r2SCAN+U predicts that FeMgSi4O10 [P4/ncc, no. 130] has a Fe atomic magnetic moment μ(Fe) of 3.47 μB.
v2-sregTM predicts that Na6O2ClBr [Cmmm, no. 65] has a calculated direct band gap of 2.116 eV.
DFT (r2SCAN) predicts that the (0001) surface of Zr5CdBi3 [P63/mcm] has a surface energy σ of 1.3 J m⁻².
DFT (r2SCAN) predicts that Sc2Zn5Al [Amm2] has a plasma energy of 4.55 eV, a Fermi-surface rms average of vF of 5.45 ×10⁵ m/s, an electrical resistivity times electron MFP of 14.4 ×10⁻¹⁶ Ω m², a lowest Drude plasma frequency of 3.80 eV, a maximum plasma energy ħω_p of 4.93 eV and a ρλ product along the best axis of 12.3 ×10⁻¹⁶ Ω m².
hybrid DFT (HSE06) predicts that Sc at the Ga position adjacent to a native Ga interstitial in wurtzite GaN (remark: Sc_Ga–Ga_i(+3) has rearranged away from the named sites) has a total magnetic moment in charge state +3 of 0 μB.
DFT (r2SCAN) gives Cu2RhMg [P4/mmm, no. 123] a Rh-4d N(EF) per eV per Rh atom of 1.09 and a Cu-3d N(EF) per eV per Cu atom of 0.19.
hybrid DFT (HSE06) gives In4GaAl3N8 [P3m1] a calculated maximum gap around the Fermi energy of 1.646 eV and a calculated HOMO-LUMO gap of 1.646 eV.
EAM (force field) predicts that AgPd4Mo [Pmmm, no. 47] ((010)-plane biaxial strain: -1.2%) has a volume of 16 A^3/atom.
DFT (r2SCAN) predicts that ZrRuIn5 [P4/mmm] has an elastic stiffness constant C11 of 160 GPa, an elastic stiffness constant C12 of 51.2 GPa, an elastic stiffness constant C13 of 74.5 GPa, an elastic stiffness constant C33 of 147 GPa, an elastic stiffness constant C44 of 44.1 GPa and an elastic stiffness constant C66 of 35.3 GPa.
DFT (r2SCAN) predicts that AlCe3 [Pm-3m, no. 221] has a ΔEf of -0.2 eV atom⁻¹. In experiments on AlCe3 (P63/mmc), the formation enthalpy is -110 kJ/mol (at 300 K, by direct isoperibol calorimetry).
DFT (r2SCAN) predicts that Ba3Pt4In2 [C2/m] has a mean ε2 over 800–2500 nm (interband only, no Drude term) of 28.
hybrid DFT (HSE06) predicts that a native O interstitial in orthorhombic ScLaO3 [Pnma, no. 62] has a trap level Et − Ev (+1/0) of 0.42 eV, a trap depth Ec − Et (+1/0) of 5.43 eV, a trap level Et − Ev (0/−2) of 2.56 eV and a trap depth Ec − Et (0/−2) of 3.29 eV.
r2SCAN+rVV10 gives LaLi2NaBr6 [R3, no. 146] a Na-site Vzz of 0.193 ×10²¹ V/m², a Na quadrupolar asymmetry parameter ηQ of 0.00, a magnitude of CQ(Na) of 0.485 MHz, a highest NQR transition frequency for Na of 0.242 MHz, a La-site Vzz of 3.67 ×10²¹ V/m² and a La quadrupolar asymmetry parameter ηQ of 0.00.
DFT (r2SCAN) gives Li2VO6P [Pna21, no. 33] an electron band mass of 10.00 m₀.
r2SCAN+U predicts that Cr2CuO6 [P-1, no. 2] has an elastic stiffness constant C45 of 6.3 GPa, an elastic stiffness constant C46 of -0.2 GPa and an elastic stiffness constant C56 of -6.7 GPa.
DFT (r2SCAN) predicts that Ni2MnY [R-3m, no. 166] has an Y-site Vzz of -7.90 ×10²¹ V/m², an Y quadrupolar asymmetry parameter ηQ of 0.02, a Mn-site Vzz of 6.95 ×10²¹ V/m², a Mn quadrupolar asymmetry parameter ηQ of 0.09, a magnitude of CQ(Mn) of 55.4 MHz and a highest NQR transition frequency for Mn of 16.6 MHz.
DFT (r2SCAN) gives La3Pd4Zn4 [Immm] a bulk modulus K of 86 GPa.
r2SCAN with spin–orbit coupling predicts that holes in BZT (Ta2ZnBa3O9) has an absolute Seebeck coefficient S(T = 300 K) at doping level N = 1e+18 cm⁻³ of 770 uV/K, an absolute Seebeck coefficient S(T = 300 K) at doping level N = 1e+19 cm⁻³ of 572 uV/K, an absolute Seebeck coefficient S(T = 300 K) at doping level N = 1e+20 cm⁻³ of 378 uV/K and an absolute Seebeck coefficient S(T = 300 K) at doping level N = 1e+21 cm⁻³ of 195 uV/K.
PET-MAD-S 1.6 (machine-learned potential) predicts that TaNb2SiGe [Cmmm] (2 + 2 superlattice) has a volume of 16 A^3/atom.
DFT (r2SCAN) gives Ca2BiO6As [Cmc21, no. 36] (remark: signs depend on the cell's orientation) a piezoelectric tensor component e15 of -0.06 C/m2, a piezoelectric tensor component e24 of -0.19 C/m2, a piezoelectric tensor component e31 of 0.06 C/m2, a piezoelectric tensor component e32 of 0.50 C/m2 and a piezoelectric tensor component e33 of -0.07 C/m2.
DFT (r2SCAN) gives Ni2PrB2C [I4/mmm, no. 139] a superconducting Tc at mu* = 0.10 in the absence of 4f moments of 0.43 K and a superconducting Tc at mu* = 0.16 in the absence of 4f moments of 0.00 K.
DFT (r2SCAN) gives Ga3PdSr [I4mm, no. 107] a Pd–Ga nearest-neighbor distance of 2.53 angstrom and a Sr–Ga nearest-neighbor distance of 3.28 angstrom.
DFT (r2SCAN) gives the (1 0 0) face of Cu4Ni3 [C2/m, no. 12] (film thickness 16.1 Å) a net magnetic moment μ of 0.2 μ_B/atom.
DFT (r2SCAN) predicts that Li2TaNbRu2Si2 [P-4m2] has an in-plane (ab) electron effective mass of 0.37 m₀ and a me*[001] of 0.31 m₀.
DFT (r2SCAN) predicts that rhombohedral ErOF (at 300 kelvin) has a Λ_median of heat-carrying phonons of 21 nm, a median heat-carrier speed of 2.8 km/s and a median lifetime of heat-carrying phonons of 7.4 ps.
hybrid DFT (HSE06) gives GaAuS2 [R-3m, no. 166] a calculated maximum gap around the Fermi energy of 1.547 eV and a calculated HOMO-LUMO gap of 1.547 eV.
r2SCAN with HSE06 band edges gives a-Al2O3 with a crystalline Nb3W metal gate, with 4.5 O/nm² at the interface (remark: a learned potential made the glass; doubtful) a hole barrier height of 4.347 eV.
r2SCANh predicts that WSiO5 [C2/c, no. 15] has a volume of 12 A^3/atom.
rVV10 gives PtSSe [C2/m, no. 12] (+2.4% biaxial strain parallel to (100), zero out-of-plane strain) a strain energy Es of 14.16 meV/atom and an avg. in-plane stress (+ = tension) of 4.097 GPa.
DFT (r2SCAN) predicts that a neutral Al-site vacancy in Al4PdY5 [P4/mmm, no. 123] (Wyckoff site 2h, x = 0.5, y = 0.5, z = 0.1, aluminum-rich growth) has an E_form of 1.1 eV.
DFT (r2SCAN) predicts that Al2Rh2NiMnTi2 [P-4m2, no. 115] has a Ti atomic magnetic moment μ(Ti) of 0.05 μB, a Mn atomic magnetic moment μ(Mn) of -0.16 μB and a Ni atomic magnetic moment μ(Ni) of 0.23 μB.
DFT (r2SCAN) predicts that Pd7Se4 [P21212, no. 18] has an elastic stiffness constant C11 of 137 GPa, an elastic stiffness constant C12 of 87.5 GPa, an elastic stiffness constant C13 of 122 GPa, an elastic stiffness constant C22 of 144 GPa, an elastic stiffness constant C23 of 127 GPa and an elastic stiffness constant C33 of 192 GPa.